DFT results

| compound | space group | case | functional | remark | result | measured |
|---|---|---|---|---|---|---|
| Nb$_{3}$Mo$_{3}$SnSi | R3, rhombohedral | - | r²SCAN | - | DOS(E$_{F}$) (with SOC) 0.38 per eV per atom | - |
| Li2Ga2S3Se | C2 | +2.25% shear strain between [001] and [010] | GGA-PBEsol | - | theoretical E$_{g}$^dir 2.735 eV | - |
| ordered Ba$_{0.75}$Sr$_{0.25}$O | Pm$\bar{3}$m, cubic | - | r²SCAN | - | energy separation ΔE to the next valence band 0.00 eV | - |
| PuGeF$_{7}$ | P2$_{1}$, monoclinic | - | r²SCAN | - | cell volume per atom 14.4 Å³ per atom | - |
| KLaFe(CN)$_{6}$ (potassium lanthanum hexacyanoferrate(II)) | P$\bar{3}$1c, trigonal | (10$\bar{1}$0) surface, terminated by 2 N over KLaN$_{2}$ | r²SCAN | - | surface relaxation Δz of the outer N atoms (relative to the slab center, outward positive) 0.04 Å | - |
| Sr$_{3}$IrO$_{6}$ | R$\bar{3}$, rhombohedral | at 300 K | r²SCAN | - | Λ$_{median}$ of heat-carrying phonons 68 nm; median speed of heat-carrying phonons 2.5 km s⁻¹; median phonon lifetime (heat-carrying modes) 26 ps | - |
| KTaCl6 | C2/c | - | r2SCAN+rVV10 | - | electron DOS mass m$_{de}$ 3.4 m_0; effective density of states in the conduction band at room temperature 1.6e+20 cm⁻³; energy separation to the next conduction band 0.00 eV; hole effective mass 5.4 m_0; m*$_{DOS}$,h 14 m_0; valence band effective density of states N$_{v}$ at room temperature 1.2e+21 cm⁻³ | - |
| Y2VPt3Ge4 | P-4m2 | - | r²SCAN | - | maximum local spin magnetic moment μ$_{spin}$ within a sphere 2.02 Bohr magnetons | - |
| MgCdSn$_{2}$As$_{4}$ | I$\bar{4}$, tetragonal | - | r2SCAN+rVV10 | - | elastic stiffness constant C$_{11}$ 78.1 GPa; elastic stiffness constant C$_{12}$ 45.6 GPa; elastic stiffness constant C$_{13}$ 46.2 GPa; elastic stiffness constant C$_{33}$ 75.4 GPa; elastic stiffness constant C$_{44}$ 34.7 GPa; elastic stiffness constant C$_{66}$ 32.9 GPa | - |
| MgZnNiMnTi$_{4}$O$_{12}$ | P1, triclinic | - | r2SCAN+U shifted to the HSE06 gap | - | lowest photon energy with direct absorption coefficient α$_{dir}$ ≥ 1 μm⁻¹ 3.42 eV; theoretical optical absorption onset relative to E$_{g}$ 0.01 eV; lowest photon energy with direct absorption coefficient α$_{dir}$ ≥ 10 μm⁻¹ 3.62 eV; α$_{dir}$(589 nm) 0.00 per μm; theoretical maximum power conversion efficiency of a 0.5 μm thick solar cell from direct absorption 1.6 % | - |
| Mo$_{3}$FeS$_{4}$ | P$\bar{1}$, triclinic | - | r²SCAN | - | a-axis length 6.480 Å; unit cell dimension b 6.523 Å; cell parameter along the c axis 6.531 Å; D$_{calc}$ 5.767 g/cm^3; mean NN distance 2.408 Å; average distance from Mo to its 9 nearest neighbors 2.567 Å | a = 6.502, b = 6.466, c = 6.481 Å (diffraction structure determination, on the paper's own axes) |
| ScSe2 | C2/m | - | HSE06+SOC | - | Seebeck coefficient along the maximum-conductivity direction at zero doping and T = 600 K 387 μV K⁻¹; Seebeck coefficient along the maximum-conductivity direction at zero doping and T = 900 K -190 μV K⁻¹; thermoelectric power of the undoped crystal along its second-best conducting axis at 600 K -221 μV K⁻¹; thermoelectric power of the undoped crystal along its second-best conducting axis at 900 K 276 μV K⁻¹; intrinsic thermopower along the third most conductive direction at 600 K -428 μV K⁻¹; intrinsic thermopower along the third most conductive direction at 900 K -313 μV K⁻¹ | - |
| monoclinic tungsten trioxide | P2$_{1}$/c, monoclinic | -2% uniaxial strain along [100] | HSE | doubtful: the cell isn't fully relaxed | lowest ω$_{opt}$(Γ) (< 0 if imaginary) 39.46 1/cm | - |
| Rb$_{4}$K$_{2}$BiSb | P$\bar{6}$m2, hexagonal | - | r2SCAN shifted to the HSE06 gap+SOC | - | refractive index perpendicular to the c axis at 589 nm 2.56; real part of the refractive index for E ∥ c at 589 nm 2.70 | - |
| CeNbO$_{4}$I | C2/m, monoclinic | - | r²SCAN | - | average Ce Bader charge 2.36 e; average Nb Bader charge 2.76 e; average O Bader charge -1.19 e; average I Bader charge -0.37 e | - |
| Ca$_{2}$RhPt$_{3}$Ge$_{4}$ | P$\bar{4}$m2, tetragonal | - | r²SCAN | - | DOS(E$_{F}$) (with SOC) 0.35 per eV per atom | - |
| WMn$_{2}$Ge | P4/mmm, tetragonal | +2.25% biaxial strain in the (001) plane | WC | - | near-Fermi-level density of states (DOS, window half-width ≈ 0.2 eV) 0.512 states/eV per atom; ⟨v$_{F}$⟩ 3.143 10⁵ m/s; strain energy E$_{s}$ 17.55 meV per atom; half-trace of the in-plane stress tensor (compression negative) 9.227 GPa | - |
| Pm-3m SrMg(100) on I4/mmm Ba2SnO4(001) | - | - | r2SCAN+rVV10 | this method failed a lab check: work of separation | work of separation per unit area 1.34 J/m2 | - |
| K$_{3}$NaU$_{2}$Te$_{6}$ | C2/m, monoclinic | - | r2SCAN+rVV10 | - | theoretical energy gap including spin-orbit interaction 0.08 eV | - |
| rock-salt cadmium sulfide (100) | - | terminated by CdS over CdS, from the bulk band edges | HSE | - | conduction band minimum below the vacuum level 4.55 eV | CdS (P63mc): surface electron affinity 4.5 eV (approximate value) |
| Cu$_{2}$HgSiS$_{4}$ | I$\bar{4}$2m, tetragonal | - | r²SCAN | - | average static dielectric constant 13.1; mean polar phonon frequency 22 meV; ⟨ħω_ph⟩ 27 meV | - |
| ZrCrMn | Pm, monoclinic | - | r²SCAN | - | ρλ along the worst axis 31.8 ×10⁻¹⁶ Ω m²; current spin polarization -27 % | - |
| Na$_{2}$Sb$_{4}$O$_{7}$ | C2/c, monoclinic | - | r²SCAN | - | G-modulus 14.2 GPa; E 35.4 GPa; negative ratio of transverse to axial strain 0.24; D$_{calc}$ 4.49 g/cm^3; bulk modulus under hydrostatic loading 19.7 GPa; universal anisotropy index A^U 2.5 | density 4.58 g/cm³ |
| MoRh2Pt2 | C2/m | - | r²SCAN | - | average volume of molybdenum atoms by Bader partitioning 12.3 Å3; average volume of rhodium atoms by Bader partitioning 14.1 Å3; average volume of platinum atoms by Bader partitioning 16.3 Å3 | - |
| LaPdGa | P-6m2 | - | PET-OMAD-S (machine-learned potential) | doubtful: it relaxed to a cell whose proportions differ from the given one's by over 8% | lowest ω$_{opt}$(Γ) (< 0 if imaginary) 88.32 1/cm | - |
| HfNbRuZn | I4/mmm, tetragonal | - | r2SCAN+SOC | - | near-Fermi-level density of states (DOS, window half-width ≈ 0.4 eV) 0.745 states/eV per atom; alloy formation enthalpy from the P4/mmm parent compounds Hf$_{2}$RuZn and Nb$_{2}$RuZn 50.99 meV per atom | - |
| Cu$_{2}$HgSnSe$_{3}$Te | Cm, monoclinic | -1.5% biaxial strain in the (010) plane, other dimensions held | r²SCAN | - | mean NN distance 2.470 Å; min. Se–1NN distance 2.385 Å; maximum distance from Se to its first-shell neighbors 2.680 Å | - |
| Ba$_{2}$SnO$_{4}$ (barium orthostannate) | Pbam, orthorhombic | - | r²SCAN | - | lowest ω$_{opt}$(Γ) (< 0 if imaginary) 66.40 1/cm; directionally averaged lattice thermal conductivity κ$_{L}$ at room temperature 5.218 W/m·K; isotopically pure lattice thermal conductivity κ$_{pure}$ at room temperature, averaged over x, y and z 5.238 W/m·K | - |
| BaSrPt8B2 | P6/mmm | - | r²SCAN | - | 450 nm reflectance 47 %; 550 nm reflectance 56 %; 633 nm reflectance 53 %; 650 nm reflectance 53 % | - |
| CuPd3O4 | Pmna | temperature: 300 | Boltzmann equation in PET-MAD, on a structure that the potential relaxed and DFT didn't | - | average lattice thermal conductivity at room temperature from the Boltzmann transport equation with a machine-learned potential 36.41 W/m·K; lattice contribution to the thermal conductivity at room temperature, maximum over all directions (Boltzmann transport, machine-learnt potential) 40.01 W/m·K; lattice thermal conductivity along the least conductive direction at room temperature (BTE, machine-learned potential) 31.09 W/m·K; MLIP-based Boltzmann-transport lattice thermal conductivity anisotropy (highest/lowest direction) at room temperature 1.29; mean phonon thermal conductivity κ$_{ph}$ at room temperature for isotopically pure material (Boltzmann transport, machine-learned force field) 38.57 W/m·K; average phonon linewidth-to-frequency ratio at room temperature from the Boltzmann transport equation with a machine-learned interatomic potential 0.71 % | - |
| BeCN$_{2}$ | I$\bar{4}$m2, tetragonal | interstitial H | r2SCAN with HSE06 band edges | - | emission FWHM at room temperature for electron capture in charge state 0 0.68 eV | - |
| WFeRu6 | P4/mmm | +2.25% shear strain between [001] and [110] | r²SCAN | not the ground state | near-Fermi-level density of states (DOS, window half-width ≈ 0.4 eV) 1.101 states/eV per atom; maximum local spin moment 2.943 Bohr magnetons; strain energy E$_{s}$ 4.119 meV per atom; shear stress component 4.291 GPa | - |